Calculated properties

LiBSnO4 (I-4, #82); LAK; theoretical direct band gap: 4.079 eV
NaCl-type CsF; GW (G0W0@PBE); theoretical direct band gap: 8.532 eV
zinc molybdenum nitride (ZnMoN2) (P63/mmc, #194), (10-10) biaxial strain, ε = -0.75%; HSE12s; theoretical direct band gap: 2.444 eV
RbIO3 (R3m, #160); HSE06; theoretical direct band gap: 3.949 eV [lab value: band gap = 4.0 eV (powder)]